DFT results

GaPSi₃ (Cc, No. 9) by DFT (r2SCAN) -> volume 20.1 Å³/atom
lanthanum manganese gallium oxide La₂MnGaO₆ (P2₁/c, No. 14) by DFT-PBE -> volume 12.5 Å³/atom
YGa₂ intermetallic (P6/mmm, No. 191), ε_biax = +2.4% in the (0001) plane by DFT-PBEsol -> volume 20.0 Å³/atom; vs experiment: unstrained YGa2 (P6/mmm): volume 21.05 Å³/atom (diffraction)
Y₅Ru₃ intermetallic (P6₃/mcm, No. 193) by DFT (r2SCAN) -> volume 23.2 Å³/atom
LuO₆Pb₂Sb (P2₁/c, No. 14) by r2SCANh -> volume 14.0 Å³/atom
tantalum titanium carbide Ta₃TiC₄ (Cmmm, No. 65) by DFT-PBEsol -> volume 10.7 Å³/atom
indium gallium aluminum sulfide In₂GaAlS₆ (P-6m2, No. 187) by PBE+D3 -> volume 21.2 Å³/atom
Ga₃InSe₂Te₂ (P3m1, No. 156) by PBE+D3(BJ) -> volume 28.3 Å³/atom
double perovskite La₂MnNiO₆ (P2₁/c, No. 14) by hybrid DFT (HSE06) -> volume 11.6 Å³/atom
calcium lanthanum nitride Ca₂LaN₂ (P6₃/mmc, No. 194) by r2SCAN+rVV10 -> volume 22.2 Å³/atom
ScMg7 (R-3m) by DFT (r2SCAN) -> volume 22.6 Å³/atom
GeMgN₂ (P3m1, No. 156) by DFT (r2SCAN) -> volume 12.0 Å³/atom
cesium rubidium bismuth oxide CsRbBi₂O₄ (C2, No. 5) by DFT (r2SCAN) -> volume 23.1 Å³/atom
rock salt NTi, uniaxial strain ∥ [111]: +0.8% by PET-OMAD-S (machine-learned potential) -> volume 9.3 Å³/atom; vs experiment: unstrained NTi (Fm-3m): volume 9.51 Å³/atom (diffraction)
NaVN2 (R-3m) by DFT-PBE -> volume 10.4 Å³/atom
lead hafnium oxide PbHfO₃ (Cmcm, No. 63) by r2SCAN+rVV10 -> volume 14.0 Å³/atom; vs experiment: PbHfO3 (Pbam): volume 14.12 Å³/atom (diffraction)